* NiRh₄Ru (space group Pmmm): r²SCAN formation enthalpy 0.05 eV/atom
* Fe₂InZr₂ (space group Cmmm): r²SCAN theoretical density 7.44 g/cc, formation energy ΔE_cp relative to the most competing phases 128 meV atom⁻¹, cohesive energy per atom 4.79 eV/atom, electronic density of states at the Fermi level N(E_F) 0.58 per eV per atom
* BeNa₂O₄Si (space group Pca2₁): r²SCAN V/N 10.4 Å3/atom [experimental value: volume 10.51 Å³/atom (diffraction)]
* PtTm₂ (space group Pnma): r²SCAN absorptive part of the interband relative permittivity at 3 eV 8.2, absorptive part of the interband relative permittivity at 5 eV 8.2
* InTi₅Zn₂ (space group I4/mmm): r²SCAN maximum ρλ over the transport axes 64.1 ×10⁻¹⁶ Ω m²
* CoCuZr (space group Cmcm): r²SCAN total magnetic moment per atom 0.00 μ_B/atom
* BeS₅Zn₄ (space group I4̄m2): PBEsol birefringence (n_e − n_o) 0.012
* AuLa₂Pt₃Sn₄ (space group P4̄m2): r²SCAN C_abs/V of a small sphere in water (400–700 nm) 20 μm²/μm³, C_abs/V of a small sphere in water (700–1350 nm) 7.2 μm²/μm³
* BaGa₃H₃Sn₃Sr₂ (space group R3): MACE-MPA-0 (machine-learned potential) lowest zone-centre optic mode frequency (negative when imaginary) 70.44 1/cm
* Cl₃FrV (space group P6₃/mmc): r2SCAN+U+rVV10 shifted to the HSE06 gap lowest photon energy with direct absorption coefficient α_dir ≥ 1 μm⁻¹ 4.57 eV, calculated absorption threshold measured from the band-gap energy 0.20 eV, lowest photon energy with direct absorption coefficient α_dir ≥ 10 μm⁻¹ 5.31 eV, direct optical absorption coefficient α at λ = 589 nm 0.00 per μm, ideal solar cell efficiency η (thickness L = 0.5 μm, direct absorption) 0.0 %
* NaZn2(SO3)2(OH)·H2O (space group P-1): r2SCAN+rVV10 hole DOS mass m_dh 6.1 m_0, effective valence band density of states (300 K) 3.8e+20 per cm³, energy separation between the two highest valence bands 0.16 eV
* La₂NiO₆Ti (space group P2₁/c): r2SCAN+U V/N 12.2 Å3/atom
* CoFe₅Ni₄ (space group P4/m): r²SCAN theoretical density 8.45 g/cc, formation energy ΔE_cp relative to the most competing phases 50 meV atom⁻¹, cohesive energy per atom 4.75 eV/atom, electronic density of states at the Fermi level N(E_F) 0.72 per eV per atom
* Li₅O₅Ta (space group C2/c): r²SCAN Li RMS displacement per axis at 298 K 0.111 Å, Ta RMS displacement per axis at 298 K 0.065 Å, O RMS displacement per axis at 298 K 0.093 Å
* AgGa₄In₅ (space group P4/mmm): r²SCAN maximum ρλ over the transport axes 11.2 ×10⁻¹⁶ Ω m²
* Mg2Cd3TeS4 (space group I-4m2), Mg vacancy: DD-RSH-CAM (remark: further charges may be stable) ε(2+/0) − E_v 0.17 eV, E_c − ε(2+/0) 2.14 eV, ε(0/2-) − E_v 0.61 eV, E_c − ε(0/2-) 1.70 eV
* HfMo₃Ta₂ (space group P4/mmm): r²SCAN C_abs/V of a small sphere in water (400–700 nm) 15 μm²/μm³, C_abs/V of a small sphere in water (700–1350 nm) 3.8 μm²/μm³
* InFeB2O6 (space group R-3): MACE-MPA-0 (machine-learned potential) (remark: not the ground state) lowest zone-centre optic mode frequency (negative when imaginary) 167.2 1/cm
* CP₂Ti₄ (space group Pbam): r²SCAN unscreened free-electron (Drude) plasma energy 2.18 eV, minimum unscreened plasma energy over polarizations 1.98 eV, lowest plasmon excitation energy 9.74 eV, fraction of incident sunlight absorbed by an opaque specimen 50 %, VLT (10 nm film) 34 %, spectral width of the indefinite-permittivity range 0.00 eV
* InMgPt (space group F4̄3m): r²SCAN formation enthalpy -0.68 eV/atom
* HfO₄Si (space group I4₁/amd), pair made of a silicon antisite on the hafnium site and substitutional nitrogen on the oxygen site: HSE06 (remark: shallow levels aren't counted) lowest stable net charge -3 e
* KNaTe (space group Pnma): r2SCAN+rVV10 vib. free energy (50 K) 19 meV atom⁻¹, vib. free energy (100 K) 12 meV atom⁻¹, vib. free energy (200 K) -16 meV atom⁻¹, vib. free energy (298 K) -55 meV atom⁻¹, vib. free energy (600 K) -221 meV atom⁻¹, vib. free energy (1000 K) -501 meV atom⁻¹
* InLa₂Ni₂ (space group P4/mbm): r²SCAN V_zz(La) -3.41 ×10²¹ V/m², lanthanum electric field gradient (EFG) asymmetry parameter 0.74, La quadrupolar coupling magnitude 17.0 MHz, highest La NQR frequency 3.43 MHz, V_zz(Ni) 6.07 ×10²¹ V/m², nickel electric field gradient (EFG) asymmetry parameter 0.05
* O₃SnZr(310) slab (space group I4/m): r²SCAN (remark: perhaps lowered by a distortion) surface formation energy 0.26 J m-2
* Ga4SbP3 (space group P-43m): HSE06 ΔH_mix relative to GaP (F4̄3m) and GaSb (F4̄3m) 64.43 meV atom⁻¹
* Pd3(AsO4)2 (space group P-1), at 600 K: r²SCAN intragranular κ_lat along the a axis (grain size 100 nm) 3.7 W m⁻¹ K⁻¹, lattice contribution to the thermal conductivity along b within one grain of size 100 nm 2.0 W m⁻¹ K⁻¹, single-grain lattice thermal conductivity κ_l (c axis, 100 nm grain) 2.9 W m⁻¹ K⁻¹
* AlFe₂(110) slab (space group I4/mmm), 10.1 Å thick film: PBEsol+DMFT largest persistent d-electron local moment in the paramagnet 1.902 μB, maximum equal-time d-shell moment 2.418 μB, quasiparticle mass enhancement 3.985
* B1 NZr, (111) in-plane biaxial strain of -2.4%: PBEsol lowest zone-centre optic mode frequency (negative when imaginary) 520.6 1/cm
* WPdPt4 (space group Pmmm): r²SCAN maximum ρλ over the transport axes 22.6 ×10⁻¹⁶ Ω m²
* HfIrSb (space group P42/mmc): optPBE-vdW DOS near E_F (about ±0.4 eV) 0.560 states/eV per atom, energy per atom referenced to the F4̄3m atomic arrangement 335.0 meV atom⁻¹
* amorphous Si50Y26Sc24 oxide: r²SCAN (remark: a learned potential made the glass) formation energy -3.320 eV/atom
* Ca₂CuMg₃ (space group R3̄m): PBEsol DOS near E_F (about ±0.2 eV) 0.704 states/eV per atom, Hill-averaged shear modulus G_H 17.88 GPa, E_VRH 46.09 GPa, c11 60.17 GPa, c12 24.74 GPa, c13 24.18 GPa